Calculations on BaSrCaF6 (Imm2) with DFT-PBEsol yield a softest optical mode frequency at q = 0 (negative if unstable) of 96.12 cm^-1, an average ε$_{∞}$ of 2.361 and a directionally averaged long-wavelength refractive index of 1.537. Measurements on BaSrCaF6 (alloy, Fm-3m) find a refractive index of 1.4527 (at 633 nm, prism refractometer). With DFT-HSE06, we obtain for Rb$_{2}$CeTeO$_{6}$ (Fm-3m) a theoretical lowest direct bandgap of 3.29 eV, a theoretical band gap in the presence of spin-orbit coupling of 3.07 eV and a theoretical smallest direct gap including spin–orbit coupling (SOC) of 3.18 eV. Calculations on the HfGe$_{2}$/In$_{2}$AsP(001) interface with DFT-r2SCAN yield an interface energy of -0.08 J/m2. With an optimally tuned hybrid (PBE-based, with a spin-orbit correction), we obtain for Cu$_{2}$CdSiTe$_{2}$S$_{2}$ (C2) a theoretical difference between the minimum direct gap and the fundamental gap with the optimally tuned hybrid functional of 0.00 eV.